## Co₅Pd₃ in Pmmm
r2SCAN results
volume: 12.5 Å³ per atom

## Ge2TeSe in R-3m
r2SCAN results
mean Bader charge (Ge): 0.58 e
mean Bader charge (Te): -0.46 e
mean Bader charge (Se): -0.70 e

## tetragonal scheelite BiVO₄ in I4₁/a, uniaxial strain ε = -1% along [001]
PBEsol results
electron effective mass: 1.05 electron masses

## Rb₂MnS₃ in Cmce
HSE06 results
theoretical least direct gap: 0.82 eV

## Mg2STe in P3m1, +1.5% biaxial strain in the (0001) plane
CAM-B3LYP results
lowest optical phonon at the zone centre (negative if imaginary): 74.54 cm⁻¹

## BaNi(SO₄)₂ in C2/m
r2SCAN+U results
formation energy: -2.02 eV per atom

## Co₂HfGa in Fm-3m
r2SCAN results
states at Fermi level with spin-orbit coupling: 0.24 per eV per atom

## Ba₂CeTiO₆ in C2/m
r2SCAN results
energy above hull: 12 meV/atom
cohesive energy: 6.38 eV/atom
density: 6.23 g/cm³

## Al₅N₃P₂ in I4/mmm, at the lattice parameters of Al₅N₃As₂
SOGGA results
density of states within about 0.2 eV of the Fermi level: 0.181 states/eV per atom

## CoVS₃ in P2₁/m
optPBE-vdW results
volume: 15.4 Å³ per atom

## Pt₁₅Sc₁₆RhO₅₆ in R-3m
r2SCAN results
volume: 10.9 Å³ per atom

## V2WO6 in P42/mnm
r2SCAN+rVV10 results
largest atomic moment: 1.41 μB
magnetisation: 0.00 T
lead of parallel spins over the best other order: -24 meV per magnetic atom
measured: ordered moment = 0.9 μB (for V, neutron powder diffraction)

## ZrV₂Se₄ in Cm
r2SCAN and PBEsol+U results
electronic permittivity: 13.5
ionic permittivity: 5.54
refractive index: 3.68
birefringence: 0.398
reflectance below the gap: 0.328
electronic polarisability: 28.5 Å³ per formula unit

## PrZr₃F₁₅ in R3m
r2SCAN shifted to the HSE06 gap results
refractive index at 589 nm (across c): 1.54
refractive index at 589 nm (along c): 1.55

## RuTe₂ in P-31m, temperature: 300
Boltzmann equation in PET-MAD, on a structure that the potential relaxed and DFT didn't results
mean lattice thermal conductivity at 300 K by the Boltzmann equation in a learned potential: 7.06 W/(m K)
lattice thermal conductivity in its best direction at 300 K by the Boltzmann equation in a learned potential: 8.08 W/(m K)
lattice thermal conductivity in its worst direction at 300 K by the Boltzmann equation in a learned potential: 6.55 W/(m K)
ratio of the best direction's lattice thermal conductivity to the worst's at 300 K by the Boltzmann equation in a learned potential: 1.23
mean lattice thermal conductivity with one isotope of each element at 300 K by the Boltzmann equation in a learned potential: 7.41 W/(m K)
mean width of the phonons, as a share of their frequency, at 300 K by the Boltzmann equation in a learned potential: 0.57 %

## LiTlAgBr₃ in P2₁/m
r2SCAN+rVV10 results
electron mass (at 16° from c): 0.51 m_e
electron mass (along b): 0.66 m_e
electron mass (at 16° from the normal to the bc plane): 1.5 m_e

## Pt₃TeS₅ in Cm
r2SCAN+D3(BJ) results
density of states within about 0.2 eV of the Fermi level: 0.063 states/eV per atom

## CaY₂Ag₃ in P4/mmm
r2SCAN results
shear modulus: 25.7 GPa
Young's modulus: 67.1 GPa
Poisson ratio: 0.31
density: 6.18 g/cm³
hydrostatic bulk modulus: 57.9 GPa
universal anisotropy index: 0.10

## Ni₃PtO₂(BO₃)₂ in C2/m
r2SCAN+U shifted to the HSE06 gap results
onset of direct absorption at 1 per μm: 3.70 eV
theoretical onset above band gap: 0.12 eV
onset of direct absorption at 10 per μm: 3.89 eV
direct absorption at 589 nm: 0.00 per μm
efficiency of an ideal solar cell 0.5 μm thick by direct absorption: 0.6 %

## Fe4Zn5 in I4/mmm
r2SCAN results
shear modulus: 49.9 GPa
Young's modulus: 132 GPa
Poisson ratio: 0.33
density: 7.92 g/cm³
hydrostatic bulk modulus: 126 GPa
universal anisotropy index: 2.8

## Ba2ScO3F in I4mm, O on F's site, in the growth that favours it most
r2SCAN with HSE06 band edges results
remark: further charges may be stable
formation energy with Fermi level at valence band top (charge 0): 0.43 eV
formation energy with Fermi level at valence band top (charge -1): 1.40 eV

## BaSr2CaPt in P4/mmm
r2SCAN results
states at the Fermi level: 0.67 per eV per atom

## Ti2Cu3 in P4/nmm
r2SCAN results
bulk modulus: 151 GPa

## PtOF₂ in Pca2₁
HSE06 results
theoretical layer band gap: 2.48 eV